TaNi3 in Pm-3m; HSE06; V/N 12.1 Å³ per atom; vs lab value: TaNi3 (Pmmn): volume = 12.22 Å³/atom (diffraction)
C8H8I4 in P21/c; rVV10; V/N 15.1 Å³ per atom
Cs2Ba2PuO6 in C2/m; r2SCAN+U; V/N 23.4 Å³ per atom
Ca3Ga2Ge2 in Immm; r2SCAN; V/N 24.0 Å³ per atom
Ba2Pt4InAs3 in P-4m2; r2SCAN; V/N 21.8 Å³ per atom
CoNiCu in Imm2; r2SCAN; V/N 10.9 Å³ per atom
Ca4TaNbO9 in P3c1; PBEsol; V/N 13.3 Å³ per atom
Ac2Ni3O9 in I23; r2SCAN; V/N 12.5 Å³ per atom
Cs2TcFCl5 in I4mm; r2SCAN; V/N 29.5 Å³ per atom
Ni3Be2Si2 in R3m; r2SCAN; V/N 10.5 Å³ per atom
W3Mo5 in Amm2; r2SCAN; V/N 15.7 Å³ per atom
Pd4TeSe7 in P3m1; PBEsol; V/N 19.8 Å³ per atom
Au2CrO2 in P-3m1, +0.5% biaxial strain in the (0001) plane; HISS; V/N 13.1 Å³ per atom
CsPb2PuBr8 in P2/m; r2SCAN+rVV10; V/N 38.4 Å³ per atom
MgHg2ZnTe4 in P-4m2, +1% uniaxial strain along [001]; CHGNet 0.3.0 (machine-learned potential); V/N 34.2 Å³ per atom
Ag2MoI4O14 in C2/c; RPBE (remark: it relaxed far from the starting structure); V/N 21.3 Å³ per atom; vs lab value: volume = 14.80 Å³/atom (293 K, diffraction)
BaPdSn2 in R-3m; r2SCAN+SOC; V/N 28.7 Å³ per atom
LaCe3Ti4O12 in Pm; r2SCAN+U; V/N 12.5 Å³ per atom
ZrMnZn17 in R3m; r2SCAN; V/N 14.8 Å³ per atom
Sr3N2 in Ia-3; r2SCAN+rVV10; V/N 22.7 Å³ per atom
Co3Sn2 in P4/mmm; r2SCAN; V/N 14.6 Å³ per atom
PSI in C2/m; HSE06+D3(BJ); V/N 23.9 Å³ per atom
Hf3O7 in C2/m; r2SCAN+rVV10; V/N 11.7 Å³ per atom
Ba6Sr2MgCa3 in Imm2, +1.5% uniaxial strain along [100]; GAM; V/N 52.9 Å³ per atom
PuRh3 in Pm-3m, +1% biaxial strain in the (110) plane; rVV10; V/N 16.6 Å³ per atom; vs lab value: unstrained PuRh3 (Pm-3m): volume = 16.51 Å³/atom (diffraction)
Sr10Ge6F in I-42m; r2SCAN; V/N 30.5 Å³ per atom
SbO2 in P-1; r2SCAN; V/N 17.7 Å³ per atom; vs lab value: SbO2 (Pna21): volume = 12.90 Å³/atom (diffraction)
Mn4BC in Pbcm, 2 + 2 superlattice; PBEsol; V/N 8.4 Å³ per atom
C6H16ClIN2Zn in C2/c, at 2 GPa; SevenNet-l3i5+D3(BJ) (machine-learned potential); V/N 9.0 Å³ per atom; vs lab value: C6H16ClIN2Zn (C2/c) at ambient pressure: volume = 10.90 Å³/atom (100 K, diffraction)
Sr6ZnRu2O12 in C2/m; r2SCAN; V/N 13.8 Å³ per atom
La2PdPtAl2 in Pmc21; r2SCAN; V/N 21.9 Å³ per atom
Ni2PtSb in P4/mmm; r2SCAN; V/N 14.0 Å³ per atom